Compound  Space group  Method  Result  experiment
ordered ScOBr$_{0.5}$Cl$_{0.5}$  Pmm2  r2SCAN+rVV10  conduction-band effective mass along b 0.81 m_0; m$_{e}$* along a 2.7 m_0  -
C$_{2}$H$_{4}$N$_{8}$O$_{2}$Zn  C2/c  r2SCAN+rVV10  convex hull distance ΔE$_{hull}$ 230 meV/atom; E$_{coh}$ per atom 4.40 eV/atom; density 2.39 g/cm³  -
InTe  I4/mcm  HSE06+D3  theoretical band gap 0.00 eV  band gap 0.22 eV (polycrystal, optical absorption)
Rb$_{2}$HgNiF$_{6}$  Fm$\bar{3}$m  r2SCAN+U  size of the Ni NMR quadrupolar coupling C$_{Q}$ 0.096 MHz; highest nuclear quadrupole resonance frequency of nickel 0.048 MHz; electric field gradient (EFG) V$_{zz}$ at fluorine nuclei 11.2 ×10²¹ V/m²; (V$_{xx}$ − V$_{yy}$)/V$_{zz}$ at the F site 0.00  -